Simulation summary

AgSn2 (I4/mcm, no. 140) | DFT-r2SCAN | principal EFG component Vzz at the Ag site: -2.02 ×10²¹ V/m² | EFG asymmetry parameter η at the Ag site: 0.00 | principal EFG component Vzz at the Sn site: 3.58 ×10²¹ V/m² | EFG asymmetry parameter η at the Sn site: 0.21
Cd5S7TeZn3 (Cm, no. 8) | DFT-r2SCAN | calculated direct band gap: 1.468 eV
Fe4IrAl5 (P4/mmm) | MS-B86bl (remark: doubtful: it includes the strain energy of another functional's geometry) | formation enthalpy: -0.43 eV/atom
AgCuO3P (Pc, no. 7) | DFT-r2SCAN (remark: doubtful) | ε∞ (isotropic average): 4.438 | n_avg (long-wavelength limit, mean over directions): 2.107
Cu3Mg2Zn (P63/mmc, no. 194) | DFT-r2SCAN | shear modulus G: 46 GPa | E: 120 GPa
La2MgPt3Zn4 (P-4m2, no. 115) | DFT-r2SCAN | interband ε2 at 0.5 eV: 76 | interband ε2 at 0.75 eV: 58 | interband ε2 at 1 eV: 47 | interband ε2 at 1.25 eV: 29 | interband ε2 at 1.5 eV: 23 | interband ε2 at 2 eV: 12
Ba2O6PrSb (R-3, no. 148), hole-type charge carriers | r2SCAN with spin–orbit coupling | maximum PF/τ at 300 K: 26 ×10¹⁰ W/(m K² s) | maximum PF/τ at 600 K: 36 ×10¹⁰ W/(m K² s) | maximum PF/τ at 900 K: 41 ×10¹⁰ W/(m K² s)
Fe0.42Co0.34B0.24 glass | DFT-r2SCAN (remark: a learned potential made the glass) | density: 7.70 g/cm^3
NbO2 (I41/a, no. 88), CB electrons | r2SCAN with spin–orbit coupling (remark: The undoped crystal's own electrons and holes change the coefficient by 10 μV/K or more up to 10¹⁹ per cm³ at 600 K and up to 10²⁰ at 900 K, and the second set's often at heavier doping and lower temperature too. Those values hang on the gap, and on giving electrons and holes the same relaxation time. r2SCAN usually makes a gap too narrow. HSE06 gives these bands a gap of 1.27 eV) | maximum PF/τ at 300 K: 13 ×10¹⁰ W/(m K² s) | maximum PF/τ at 600 K: 37 ×10¹⁰ W/(m K² s) | maximum PF/τ at 900 K: 62 ×10¹⁰ W/(m K² s)
Ag2AuIn (P3m1, no. 156) | DFT-r2SCAN | atomic volume: 18.8 Å³/atom
MgOTa (P-3m1, no. 164) | DFT-r2SCAN | density: 9.34 g/cm^3 | energy relative to competing phases: 568 meV per atom | E_coh per atom: 5.59 eV/atom | DOS at the Fermi level: 0.30 per eV per atom
C6H8Cl2N2Ni (P2/c, no. 13), at 4.5 GPa | r2SCAN+rVV10 | atomic volume: 9.2 Å³/atom
Li2O2 (Pnma, no. 62) | DFT-HSE06 | calculated band gap: 4.30 eV; vs measured: Li2O2 (P63/mmc): optical gap = 3.0 eV (powder, 295 K, UV/Vis diffuse reflectance)
TaRhNi (P63/mmc) | TASK | calculated band gap: 0.00 eV
B2 CoHf (Pm-3m), on the lattice of CoIn | optPBE-vdW | magnetization M: 0.22 Bohr magnetons per atom
Pd on GaSb(001) | r2SCAN with HSE06 band edges (remark: this method failed a lab check: a barrier's change between two contacts on one III–V crystal; this method failed a lab check: a barrier's change between two nitrides or other such compounds on Si or Ge) | Schottky barrier height for electrons: 0.52 eV | Schottky barrier height for holes: 0.02 eV; vs measured: Pd on GaSb: Schottky barrier for electrons = 0.6 eV (300 K, n-type; average where reported values spread)
In2PAs (P-3m1), P-3m1 order with 12% unlike pairs | DFT-PBEsol | atomic volume: 21.8 Å³/atom
CoIn2Pd3 (Cm, no. 8) | DFT-HSE06 | magnetization M: 0.32 Bohr magnetons per atom
Hf3Pt4 (R-3, no. 148) | DFT-r2SCAN | average Hf Bader charge: 1.91 e | average Pt Bader charge: -1.43 e
Ba3AgAs4 (Immm) | r2SCAN+rVV10 | interband ε2 at 3 eV: 8.1 | interband ε2 at 5 eV: 6.7
Ca8InN4 (I4/m) | DFT-r2SCAN | formation enthalpy: -0.86 eV/atom
La6MoO12 (R-3) | perturbation theory (r2SCAN) | high-frequency dielectric constant used as input to AMSET: 4.6
MgB7 (Imma), Si on B's site, site 8h at 0 0.14 0.38, in the growth that favours it most | r2SCAN with HSE06 band edges (remark: further charges may be stable) | formation energy (EF = Eg/2): 1.64 eV
N2SiTi3 (P63/mmc, no. 194) | DFT-r2SCAN | bulk resistivity at room temperature: 53.0 μΩ cm